Computed values

At the r2SCAN level, TlBa₂PrCu₂O₇ in P4/mmm shows an antiferromagnetic ordering temperature in the absence of 4f moments of 185 K, a magnetic ordering temperature in the mean-field approximation with 4f moments omitted of 337 K, a Weiss temperature neglecting the 4f magnetic moments of -321 K, a width of the magnon spectrum of 439 meV, a maximum magnon velocity of 130 km/s and a slowest magnon speed of 9.7 km/s.
According to r2SCAN, crystalline MoTc/hafnium silicate (remark: a learned potential made the glass; this method failed its lab check) has a gate electrode EWF of 4.468 eV.
At the DD-RSH-CAM level, BaMgSn₂O₆ in R3 shows a calculated minimum direct band gap of 5.042 eV.
According to r2SCAN+rVV10, MnPdTe₃ in Pm has a N(EF) with SOC of 0.42 per eV per atom.
According to r2SCAN, Ca₂TaIr₄Ga₃ in P4̄m2 has an average QTAIM atomic volume of Ca of 13.3 Å3, an average QTAIM atomic volume of Ta of 15.8 Å3, an average QTAIM atomic volume of Ir of 25.3 Å3 and an average QTAIM atomic volume of Ga of 14.3 Å3.
At the PBEsol+DMFT level, RuNiAl₂ in Cmmm shows a largest long-lived d-shell local moment in the paramagnetic state of 0.048 μ_B, a largest instantaneous d-shell magnetic moment of 1.347 μ_B and a mass enhancement m*/m of 1.143.
At the r2SCAN+D3(BJ) level, magnesium metavanadate in Amm2 shows a calculated Eg of 2.4 eV.
At the PBEsol level, Pb₃Sn₃S₂Te₄ in P4mm shows a reflectance at 589 nm of 65.28 %, a 589 nm refractive index of 4.550, an extinction coefficient κ (λ = 589 nm) of 4.649, a 193 nm refractive index of 1.293 and an extinction coefficient κ (λ = 193 nm) of 1.815.
At the r2SCAN level, Rb2Ni3NpS6 in Fmmm shows an average Rb Bader charge of 0.84 e, an average Ni Bader charge of 0.51 e, an average Np Bader charge of 1.96 e and an average S Bader charge of -0.86 e.
At the PBEsol level, La2MnNiO6 in P21/c shows a total magnetic moment per atom of 0.5 μ_B/atom. Experiment gives it a saturation moment per atom of 0.45 μB (cation-ordered double perovskite, powder, 5 K, magnetometry).
At the r2SCAN level, La5Cu4As4O4Cl2 in I4/mmm shows a density of states at the Fermi energy of 0.15 per eV per atom.
At the HSE06 level, Np(HF2)F4 in C2/m shows a calculated Eg of 3.7 eV.
According to r2SCAN+rVV10, Hg₂CdZnS₄ in I4̄ has a volume per atom of 24 Å³/atom.
At the HSE06 level, BaGa₂TeO₆ in C2/c shows a calculated Eg of 4.4 eV.
According to r2SCAN, the (100) surface of orthorhombic LaInO3 in Pnma (ending in 2 O over LaO, from the bulk band edges) has a surface IP of 6.1 eV.
According to r2SCAN+U, MgFeGa₄O₈ in Cm has a 3d-projected electron count per Fe site in the occupied bands of 6.2, a band center ε_3d − E_VBM of occupied Fe states of -3.25 eV, a 4s-projected electron count per Ga site in the occupied bands of 0.5, a band center ε_4s − E_VBM of occupied Ga states of -7.87 eV, a 4p-projected electron count per Ga site in the occupied bands of 0.7 and a band center ε_4p − E_VBM of occupied Ga states of -5.86 eV.